DFT results

At the r²SCAN+rVV10 level, Sr2CuAu3Sb4 in P-4m2 shows a volume of 25 A^3/atom. According to DFT (PBEsol), niobium diarsenide (NbAs₂) in C2/m, No. 12 (+1% biaxial strain in the (001) plane) has a volume of 18 A^3/atom. Experiment gives unstrained NbAs2 (C2/m) a volume of 18.01 Å³/atom (295 K, diffraction). At the DFT (r2SCAN) level, strontium magnesium fluoride (SrMgF₄) in Cmcm, No. 63 shows a volume of 14 A^3/atom. When SrMgF4 (P21) is measured, the volume is 13.20 Å³/atom (150 K, diffraction). According to r²SCAN0, Ga₂SbBi in P4̄m2, No. 115 has a volume of 30 A^3/atom. At the mBEEF level, Rb₂LaScS₄ in P2/m, No. 10 shows a volume of 28 A^3/atom. According to DFT (PBEsol), VW₃O₈ in Immm, No. 71 (-2.4% uniaxial strain along [001]) has a volume of 11 A^3/atom. At the DFT (r2SCAN) level, Ca₂Ag₆Al₃ in R3̄c, No. 167 shows a volume of 20 A^3/atom. At the HISS level, TaNi₂ in P6/mmm, No. 191 shows a volume of 13 A^3/atom. Experimentally, TaNi2 (I4/mmm) has a volume of 13.23 Å³/atom (diffraction). At the EAM (force field) level, Ni₂Cu in P3̄m1, No. 164 shows a volume of 11 A^3/atom. At the DFT (r2SCAN) level, LaHfGe in I4/mmm, No. 139 shows a volume of 26 A^3/atom. At the MS1 level, Ca3ScNSb2 in Immm shows a volume of 25 A^3/atom. According to r²SCAN+SOC, AuAgIn3Sn in Pmm2 has a volume of 24 A^3/atom. According to DFT (r2SCAN), Ti₃MoCuNi in I4/mmm, No. 139 has a volume of 14 A^3/atom. At the DFT (r2SCAN) level, Fe₇Ga₅Al₁₉ in Pm, No. 6 shows a volume of 14 A^3/atom. At the DFT (r2SCAN) level, YFe2Al2B in P4/mmm shows a volume of 15 A^3/atom. According to r²SCAN+SOC, HgInAt₄ in I4̄, No. 82 has a volume of 48 A^3/atom.